First-principles data

compound & space group & case & functional & remark & result & lab value \\
\hline
Zr-Pd-Ag compound ZrPd$_9$Ag$_2$ & P4/mmm, No. 123 & - & r2SCAN meta-GGA & - & elastic constant (C11) 203 GPa; elastic constant (C12) 147 GPa; elastic constant (C13) 144 GPa; elastic constant (C33) 202 GPa; elastic constant (C44) 79.6 GPa; elastic constant (C66) 78.0 GPa & - \\
lanthanum bismuth sulfide (La$_3$BiS$_6$) & R$\bar{3}$, No. 148 & - & r2SCAN+rVV10 & - & vibrational free energy (50 K) 30 meV/atom; vibrational free energy (100 K) 25 meV/atom; vibrational free energy (200 K) 4 meV/atom; vibrational free energy (298 K) -28 meV/atom; vibrational free energy (600 K) -168 meV/atom; vibrational free energy (1000 K) -413 meV/atom & - \\
A-type Lu2O3 & P-3m1 & - & r2SCAN meta-GGA & - & field gradient Vzz (Lu) 19.2 ×10²¹ V/m²; field gradient's asymmetry (Lu) 0.00; quadrupole coupling size (Lu) 1624 MHz; highest NQR line (Lu) 348 MHz & - \\
C$_{20}$H$_{10}$CoN$_{12}$ & P$\bar{1}$, No. 2 & - & r2SCAN+rVV10 & - & energy above hull 325 meV/atom; cohesive energy 5.39 eV/atom; density 1.61 g/cm³ & - \\
Mn-Ru-Al compound MnRu$_3$Al$_2$ & Cmmm, No. 65 & - & r2SCAN meta-GGA & - & site moments (Mn) 3.20 μB & - \\
iron carbide (Fe$_2$C) & I4/mcm, No. 140 & in the Fe$_2$B lattice & SOGGA & - & density of states within about 0.2 eV of the Fermi level 0.798 states/eV per atom; spin polarisation near the Fermi level -24.23 %; largest spin moment on one atom 1.849 μB & - \\
barium strontium chloride (BaSrCl$_4$) & P4/nmm, No. 129 & superlattice with a 2 + 2 repeat & DFT-LDA & - & bulk modulus 43 GPa & - \\
MgCN2 & P63/mmc & - & r2SCAN meta-GGA & - & energy of formation -0.75 eV/atom & MgCN2 (R-3m): formation enthalpy = -61 kcal/mol (298 K) \\
Cu2SiSeS2 & Imm2 & - & r2SCAN meta-GGA & - & rms displacement at 298 K (Cu, a) 0.118 Å; rms displacement at 298 K (Cu, b) 0.127 Å; rms displacement at 298 K (Cu, c) 0.128 Å; rms displacement at 298 K (Si, a) 0.086 Å; rms displacement at 298 K (Si, b) 0.084 Å; rms displacement at 298 K (Si, c) 0.087 Å & - \\
Pr3Rh4Sn13-type Co$_4$Yb$_3$Ge$_{13}$ & - & - & r2SCAN meta-GGA & - & nearest neighbours (Co–Ge) 2.38 Å; nearest neighbours (Ge–Ge) 2.65 Å; nearest neighbours (Yb–Ge) 3.06 Å & - \\
orthorhombic Cd2SSeTe2Zn2 & Fmm2, No. 42 & - & MACE-MPA-0 (machine-learned potential) & - & bulk modulus 45 GPa & - \\
Cu(110) (Fm$\bar{3}$m) on KNO$_3$(11$\bar{2}$0) (R3m) & - & - & r2SCAN+rVV10 & this method failed a lab check: work of separation & work of separation 0.44 J/m² & - \\
AlYTeO$_6$ & P$\bar{3}$1c, No. 163 & Mg at the Al position (Mg$_{\mathrm{Al}}$) & HSE06 hybrid DFT & further charges may be stable & transition level above valence band (0/-1) 0.82 eV; transition level below conduction band (0/-1) 4.82 eV & - \\
tantalum nickel sulfide (TaNiS$_5$) & Cmcm, No. 63 & T = 300 K & r2SCAN+rVV10 & - & median speed (heat carriers along the best direction) 2.5 km/s; median lifetime (heat carriers along the best direction) 11 ps & - \\
Ge$_7$Si$_9$ & P1, No. 1 & - & HSE06 hybrid DFT & - & calculated band gap 1.03 eV & - \\
Li-Rh-Ga compound Li$_2$RhGa & F$\bar{4}$3m, No. 216 & one lithium and one rhodium atom with their lattice sites swapped, charge: 0 & r2SCAN meta-GGA & - & energy to exchange two nearby atoms 0.41 eV & - \\
magnesium zinc selenide (MgZnSe$_2$) & R3m, No. 160 & - & r2SCAN meta-GGA & - & calculated band gap 2.24 eV & - \\
CsLa(SO4)2 & P21/c & - & r2SCAN meta-GGA & - & mean Bader basin volume (Cs) 35.3 Å³; mean Bader basin volume (La) 18.0 Å³; mean Bader basin volume (S) 3.4 Å³; mean Bader basin volume (O) 15.8 Å³ & - \\
Cu$_3$Sn(100) (Pmmn)/SiO$_2$(100) (I$\bar{4}$2d) contact & - & - & r2SCAN+rVV10 with HSE06 band edges & this method failed a lab check: a barrier's change between two metals on one substrate & electron barrier 3.07 eV; hole barrier 4.76 eV & - \\
Nb-Mo-Ga compound Nb$_3$MoGa & Imma, No. 74 & - & r2SCAN meta-GGA & - & absorption of a small sphere in water (400 to 700 nm) 9.6 μm²/μm³; absorption of a small sphere in water (700 to 1350 nm) 3.0 μm²/μm³ & - \\
barium copper tungsten oxide (Ba$_2$CuWO$_6$) & C2/m, No. 12 & - & r2SCAN meta-GGA & - & energy above hull 37 meV/atom; cohesive energy 5.78 eV/atom; density 7.38 g/cm³; formation energy with spin-orbit coupling -2.472 eV/atom & - \\
FeLa$_4$OS$_6$ & Cm, No. 8 & - & r2SCAN shifted to the HSE06 gap & - & refractive index at long wavelengths 2.46; electronic permittivity 6.07; refractive index at 589 nm 2.64; birefringence at long wavelengths 0.024; birefringence at 589 nm 0.182; onset of direct absorption at 1 per μm 2.30 eV & - \\
C$_{14}$H$_{10}$N$_4$S$_2$ & P2$_1$/c, No. 14 & - & r2SCAN+rVV10 & - & volume 10.3 Å³/atom & - \\
calcium niobium oxide (Ca$_2$Nb$_2$O$_7$) & P$\bar{1}$, No. 2 & T = 600 K & r2SCAN meta-GGA & - & cubic forces at classical thermal displacements percent of harmonic 22; four phonon percent of heat carrying phonons scattering 17; tunnelling percent of conductivity 42 & - \\
TiV2B & Cmcm & - & r2SCAN meta-GGA & - & energy of formation -0.40 eV/atom & - \\
strontium gold silicide (SrAu$_6$Si$_2$) & P4/mmm, No. 123 & - & r2SCAN meta-GGA & - & reflectance (450 nm) 53 %; reflectance (550 nm) 58 %; reflectance (633 nm) 60 %; reflectance (650 nm) 61 % & - \\
lanthanum manganese oxide (La$_2$Mn$_2$O$_7$) & Fd$\bar{3}$m, No. 227 & - & r2SCAN + SOC & - & orbital moments (spins along a, Mn) -0.018 μB & - \\
LaPd2Si2 & I4/mmm & La 3d core level, reference: fcc lanthanum, in space group 225 & r2SCAN meta-GGA & - & binding energy shift 0.29 eV; initial state part of the shift -0.61 eV; screening part of the shift 0.90 eV & - \\
Pt4InGa3Ge4 & P-43m & - & r2SCAN meta-GGA & - & lowest optical phonon at the zone centre (negative if imaginary) 68.06 cm⁻¹ & - \\
GaB$_2$N$_2$P & I$\bar{4}$m2, No. 119 & - & DFT-LDA & - & mean electron mass 0.41 m_e & - \\
strontium silicide (SrSi$_2$) & R$\bar{3}$m, No. 166 & - & PBEsol+D3(BJ) & doubtful: it includes the strain energy of another functional's geometry & energy of formation -0.44 eV/atom & SrSi2 (I41/amd): formation enthalpy = -120.9 kJ/mol (298 K, Knudsen effusion mass spectrometry and weight loss) \\
C$_5$H$_{10}$BrN$_3$O & P$\bar{1}$, No. 2 & - & r2SCAN+rVV10 & - & distance to the next valence band 0.01 eV & - \\